{"compound": "Bi2ScIrO8", "space_group": "#65", "method": "r2SCAN", "hull distance [meV atom⁻¹]": 102, "cohesive energy [eV per atom]": 4.71, "electronic density of states at the Fermi level N(EF) [per eV per atom]": 0.25, "unenhanced Sommerfeld coefficient γ [mJ/(mol K²)]": 7.2, "ρ [g/cm³]": 8.23, "DFT+SOC formation energy [eV per atom]": -1.431}
{"compound": "Lu6In2O", "space_group": "#225", "method": "r2SCAN", "average Grüneisen parameter at 300 K": 1.484, "Cp at 300 K [J/(mol K)]": 225.99, "S_298.15 [J/(mol K)]": 396.18}
{"compound": "Pt4Zn3Ga", "space_group": "#139", "method": "r2SCAN", "hull distance [meV atom⁻¹]": 13, "cohesive energy [eV per atom]": 4.39, "electronic density of states at the Fermi level N(EF) [per eV per atom]": 0.19, "unenhanced Sommerfeld coefficient γ [mJ/(mol K²)]": 3.60, "ρ [g/cm³]": 15.22, "DFT+SOC formation energy [eV per atom]": -0.603}
{"compound": "Cr2Tl", "space_group": "#139", "method": "PBEsol+DMFT", "coefficient of the T-linear term in the electronic heat capacity [mJ/(mol K²)]": 11.169}
{"compound": "Y3Ir2Sn3", "space_group": "#63", "method": "r2SCAN", "hull distance [meV atom⁻¹]": 12, "cohesive energy [eV per atom]": 5.44, "electronic density of states at the Fermi level N(EF) [per eV per atom]": 0.48, "unenhanced Sommerfeld coefficient γ [mJ/(mol K²)]": 9.12, "ρ [g/cm³]": 9.06, "DFT+SOC formation energy [eV per atom]": -0.883}
{"compound": "SrLa2Pd4Ge4", "space_group": "#71", "method": "r2SCAN", "hull distance [meV atom⁻¹]": 15, "cohesive energy [eV per atom]": 4.67, "electronic density of states at the Fermi level N(EF) [per eV per atom]": 0.63, "unenhanced Sommerfeld coefficient γ [mJ/(mol K²)]": 16.5, "ρ [g/cm³]": 7.57}
{"compound": "Mg5PtZn4", "space_group": "#123", "method": "r2SCAN", "hull distance [meV atom⁻¹]": 97, "cohesive energy [eV per atom]": 2.26, "electronic density of states at the Fermi level N(EF) [per eV per atom]": 0.27, "unenhanced Sommerfeld coefficient γ [mJ/(mol K²)]": 6.5, "ρ [g/cm³]": 5.67, "DFT+SOC formation energy [eV per atom]": -0.241}
{"compound": "NbW7", "space_group": "P4/mmm", "method": "PBEsol+DMFT", "coefficient of the T-linear term in the electronic heat capacity [mJ/(mol K²)]": 6.736}
{"compound": "La5Ir2AgIn2", "space_group": "#127", "method": "r2SCAN", "hull distance [meV atom⁻¹]": 66, "cohesive energy [eV per atom]": 4.77, "electronic density of states at the Fermi level N(EF) [per eV per atom]": 0.57, "unenhanced Sommerfeld coefficient γ [mJ/(mol K²)]": 13.3, "ρ [g/cm³]": 8.17, "DFT+SOC formation energy [eV per atom]": -0.602}
{"compound": "Al8Cu3Ir", "space_group": "#89", "method": "PBEsol", "mean coefficient of linear thermal expansion at T = 300 K [×10⁻⁶ K⁻¹]": 13.07, "average Grüneisen parameter at 300 K": 1.798, "Cp at 300 K [J/(mol K)]": 283.1, "S_298.15 [J/(mol K)]": 344.2}
{"compound": "W5TiN6", "space_group": "#156", "method": "PBEsol+DMFT", "coefficient of the T-linear term in the electronic heat capacity [mJ/(mol K²)]": 11.84}
{"compound": "ordered PbZr0.5Ti0.5O3", "space_group": "#107", "method": "harmonic phonons in HSE06 (as a correction to r2SCAN's)", "S_vib (298 K, HSE06) [J/(mol K)]": 133.5, "heat capacity at 298 K in the harmonic approximation (HSE06) [J/(mol K)]": 102.0, "first phononic band gap edge ratio ω_top/ω_bottom from HSE06 (1 when there is no gap)": 1.04, "ω_max(Γ) (HSE06, no LO-TO splitting) [cm^-1]": 824, "largest imaginary phonon frequency (HSE06, given as negative, 0 if none) [cm^-1]": 0, "wavenumber of the lowest-lying q = 0 optical phonon at the HSE06 level (negative for an unstable mode) [cm^-1]": 18}
{"compound": "Y6Bi5Se", "space_group": "#12", "method": "r2SCAN+rVV10", "hull distance [meV atom⁻¹]": 5, "cohesive energy [eV per atom]": 4.74, "electronic density of states at the Fermi level N(EF) [per eV per atom]": 0.20, "unenhanced Sommerfeld coefficient γ [mJ/(mol K²)]": 5.8, "ρ [g/cm³]": 7.67, "DFT+SOC formation energy [eV per atom]": -1.268}
{"compound": "CuMg6ZnO8", "space_group": "#123", "method": "r2SCAN", "hull distance [meV atom⁻¹]": 36, "cohesive energy [eV per atom]": 4.89, "electronic density of states at the Fermi level N(EF) [per eV per atom]": 0.06, "unenhanced Sommerfeld coefficient γ [mJ/(mol K²)]": 2.2, "ρ [g/cm³]": 4.47}
{"compound": "CaNiP2O7", "space_group": "P-1", "method": "r2SCAN+U", "heat capacity at constant volume (50 K) [J/(mol K)]": 24, "heat capacity at constant volume (100 K) [J/(mol K)]": 73, "heat capacity at constant volume (200 K) [J/(mol K)]": 141, "heat capacity at constant volume (298 K) [J/(mol K)]": 180, "heat capacity at constant volume (600 K) [J/(mol K)]": 236, "heat capacity at constant volume (1000 K) [J/(mol K)]": 258}
{"compound": "NiPd3Cu4", "space_group": "#71", "method": "r2SCAN", "hull distance [meV atom⁻¹]": 92, "cohesive energy [eV per atom]": 4.08, "electronic density of states at the Fermi level N(EF) [per eV per atom]": 0.63, "unenhanced Sommerfeld coefficient γ [mJ/(mol K²)]": 11.92, "ρ [g/cm³]": 10.28}
{"compound": "Ni3In", "space_group": "P63/mmc", "experiment": "Sommerfeld coefficient 51.6 mJ/(mol K²) (with the phonons' share taken from Ni₃Sn, at a low temperature, from the heat capacity, on a sintered polycrystal)", "method": "PBEsol+DMFT", "coefficient of the T-linear term in the electronic heat capacity [mJ/(mol K²)]": 24.480}
{"compound": "Rb3TlMn2Cl9", "space_group": "#164", "method": "r2SCAN+U+rVV10", "hull distance [meV atom⁻¹]": 42, "electronic density of states at the Fermi level N(EF) [per eV per atom]": 0.11, "unenhanced Sommerfeld coefficient γ [mJ/(mol K²)]": 3.9, "ρ [g/cm³]": 3.56, "DFT+SOC formation energy [eV per atom]": -1.748}
{"compound": "ScPd12Sn3", "space_group": "#123", "method": "r2SCAN", "hull distance [meV atom⁻¹]": 0.0, "cohesive energy [eV per atom]": 4.53, "electronic density of states at the Fermi level N(EF) [per eV per atom]": 0.18, "unenhanced Sommerfeld coefficient γ [mJ/(mol K²)]": 6.9, "ρ [g/cm³]": 10.93, "DFT+SOC formation energy [eV per atom]": -0.589}
{"compound": "Rh8PdPt2", "space_group": "#12", "method": "r2SCAN", "hull distance [meV atom⁻¹]": 32, "cohesive energy [eV per atom]": 5.35, "electronic density of states at the Fermi level N(EF) [per eV per atom]": 1.46, "unenhanced Sommerfeld coefficient γ [mJ/(mol K²)]": 37.8, "ρ [g/cm³]": 14.13, "DFT+SOC formation energy [eV per atom]": 0.011}
{"compound": "Sr2RhPt3Zn4", "space_group": "P-4m2", "method": "r2SCAN", "hull distance [meV atom⁻¹]": 22, "cohesive energy [eV per atom]": 3.88, "electronic density of states at the Fermi level N(EF) [per eV per atom]": 0.29, "unenhanced Sommerfeld coefficient γ [mJ/(mol K²)]": 6.9, "ρ [g/cm³]": 9.69, "DFT+SOC formation energy [eV per atom]": -0.660}
{"compound": "Zr4SnC2As", "space_group": "P-6m2", "method": "r2SCAN", "hull distance [meV atom⁻¹]": 31, "cohesive energy [eV per atom]": 6.53, "electronic density of states at the Fermi level N(EF) [per eV per atom]": 0.25, "unenhanced Sommerfeld coefficient γ [mJ/(mol K²)]": 4.72, "ρ [g/cm³]": 6.99, "DFT+SOC formation energy [eV per atom]": -1.016}
{"compound": "TaV2Si6", "space_group": "#21", "system": "at p = 7.5 GPa", "method": "PBEsol+DMFT", "coefficient of the T-linear term in the electronic heat capacity [mJ/(mol K²)]": 14.085}
{"compound": "BaCa5", "space_group": "#189", "method": "r2SCAN", "cohesive energy [eV per atom]": 2.08, "electronic density of states at the Fermi level N(EF) [per eV per atom]": 0.50, "unenhanced Sommerfeld coefficient γ [mJ/(mol K²)]": 7.02, "ρ [g/cm³]": 2.01}